Calculated properties

| Formula | Space group | System | Functional | Result | observed |
|---|---|---|---|---|---|
| Rb$_3$AsS$_3$ | P2$_1$3 | - | r²SCAN+rVV10 | calculated electronic band gap 2.88 eV | - |
| Y3ScO6 | R3 | +1.6% uniaxial strain along [0001] | PET-OMAD-S (machine-learned potential) | strain energy per atom 1.575 meV per atom; uniaxial tensile stress (negative in compression) 2.470 GPa | - |
| β-NaFeO2-type SnMgN$_2$(100) | - | 5.9 Å film | DFT (PBEsol) | surface formation energy 1.58 J m-2 | - |
| HfTiSnC | P63mc | - | HSE06 hybrid DFT | calculated electronic band gap 0.00 eV | - |
| Ca3La3Si4 | Amm2 | - | r2SCAN meta-GGA | stiffness coefficient c$_{11}$ 99.1 GPa; stiffness coefficient c$_{12}$ 34.2 GPa; stiffness coefficient c$_{13}$ 27.3 GPa; stiffness coefficient c$_{22}$ 123 GPa; stiffness coefficient c$_{23}$ 17.9 GPa; stiffness coefficient c$_{33}$ 109 GPa | - |
| SiS2 | I-43m | - | r2SCAN meta-GGA | atomic volume 27.5 Å^3/atom | SiS2 (I-42d): volume 21.34 Å³/atom (diffraction) |
| rubidium sodium zinc phosphide RbNaZn$_2$P$_2$ | P$\bar{3}$m1 | antisite rubidium on the sodium sublattice, in the growth that favours it most | r²SCAN with HSE06 band edges | ΔE$_f$(q = 0) with the Fermi energy at the VBM 0.80 eV | - |
| KPrO$_2$(0001) covered by MgCl$_2$(0001) | - | - | r²SCAN+rVV10 | work per unit area to separate the interface into two free surfaces 0.155 J m-2; shortest interatomic distance across the interface 3.42 angstrom; interface dipole barrier 0.262 eV | - |
| CePu4Co3 | P4/mbm | - | r2SCAN meta-GGA | volume-normalised absorption cross-section of a small spherical particle in water over 400–700 nm 10 μm²/μm³; volume-normalised absorption cross-section of a small spherical particle in water over 700–1350 nm 3.2 μm²/μm³ | - |
| rock-salt YN | Fm-3m | - | r2SCAN meta-GGA | heat capacity per unit mass at 300 K 0.409 kJ/(kg K) | - |
| TaK$_2$AsO$_6$ | Fm$\bar{3}$m | - | r2SCAN meta-GGA | ρ$_{calc}$ 6.29 g/cm³; ΔE vs. competing phases 127 meV per atom; cohesion energy 5.13 eV atom⁻¹ | - |
| AgInGeSe4 | I-4 | - | r²SCAN+rVV10 | phonon contribution to the Helmholtz free energy (T = 50 K) 25 meV per atom; phonon contribution to the Helmholtz free energy (T = 100 K) 19 meV per atom; phonon contribution to the Helmholtz free energy (T = 200 K) -6 meV per atom; phonon contribution to the Helmholtz free energy (T = 298 K) -43 meV per atom; phonon contribution to the Helmholtz free energy (T = 600 K) -197 meV per atom; phonon contribution to the Helmholtz free energy (T = 1000 K) -462 meV per atom | - |
| TiAsSe | Immm | - | r2SCAN meta-GGA | N_3d(E$_F$) of Ti in states/(eV·Ti atom) 0.26; N_4s(E$_F$) of As in states/(eV·As atom) 0.002; N_4p(E$_F$) of As in states/(eV·As atom) 0.11; N_4p(E$_F$) of Se in states/(eV·Se atom) 0.087 | - |
| Nb$_3$SBr$_7$ | P3m1 | - | r²SCAN+rVV10 and r²SCAN | square of the largest thickness-shear coupling factor k 1.9 %; maximum effective transverse piezoelectric stress constant of a clamped thin film 0.17 C/m2; (e$_{31}$,f²/ε)_max 0.4 GPa | - |
| lithium lead bismuth bromide LiPbBiBr$_6$ | P$\bar{3}$1c | - | r²SCAN+rVV10 | mean Bader atomic volume of lithium 3.9 Å3; mean Bader atomic volume of lead 25.5 Å3; mean Bader atomic volume of bismuth 21.9 Å3; mean Bader atomic volume of bromine 38.6 Å3 | - |
| intermetallic LaCu$_5$ | F$\bar{4}$3m | - | DFT (PBEsol) | polycrystalline Poisson's ratio ν (Hill average) 0.371; longitudinal sound velocity v$_l$ (polycrystalline) 4.285 km s⁻¹; transverse acoustic velocity v$_T$ in polycrystalline form 1.941 km s⁻¹; Debye temperature (elastic) 265.4 K | LaCu5 (Haucke compound, P6/mmm): Debye temperature 258.9 K (polycrystal, calorimetric, low-temperature calorimetry) |